Computed values

Q: What does DFT (r2SCAN) give for Sc3Zn11 (space group Immm)?
A: The bulk modulus B is 92 GPa.

Q: What does optB86b-vdW give for YB$_{6}$ (space group Pm-3m, cubic)?
A: The bulk modulus B is 170 GPa.
When it is measured, the bulk modulus is 165.9 GPa (cubic CaB6-type, 300 K, synchrotron X-ray diffraction in diamond anvil cell).

Task: estimate the r²SCAN+rVV10 result for Ga$_{4}$As$_{3}$P (space group P-43m, cubic).
Answer: bulk modulus B 79 GPa

Task: estimate the MACE-MPA-0 (machine-learned potential) result for CdZn7Te8 (space group R3m).
Answer: bulk modulus B 44 GPa

Task: estimate the PET-OMAD-S (machine-learned potential) result for Al$_{2}$HF$_{5}$ (space group C2, monoclinic).
Answer: bulk modulus B 42 GPa

Q: What does DFT (r2SCAN) give for Cu$_{7}$Ge$_{3}$ (space group C2/m, monoclinic)?
A: The bulk modulus B is 134 GPa.

Task: estimate the DFT (r2SCAN) result for CrB-type YSi (space group Cmcm, orthorhombic).
Answer: bulk modulus B 93 GPa

Task: estimate the DFT (r2SCAN) result for Sc$_{2}$Pd$_{3}$ (space group Cmcm, orthorhombic).
Answer: bulk modulus B 126 GPa

Q: What does DFT (r2SCAN) give for cubic BAs?
A: The bulk modulus B is 142 GPa.
Experimentally, it has a bulk modulus of 148 GPa (cubic).

Task: estimate the r²SCAN+rVV10 result for C12H12Ag2N8Zn (space group P-421c).
Answer: bulk modulus B 22 GPa

Q: What does DFT (r2SCAN) give for LiCa$_{7}$Mg$_{16}$F$_{48}$ (space group C2, monoclinic)?
A: The bulk modulus B is 62 GPa.

Q: What does vdW-DF-cx give for B2 CsI?
A: The bulk modulus B is 13 GPa.
Experiment gives CsI (Pm-3m) a bulk modulus of 12.4 GPa (single crystal, 295 K, from single-crystal elastic constants).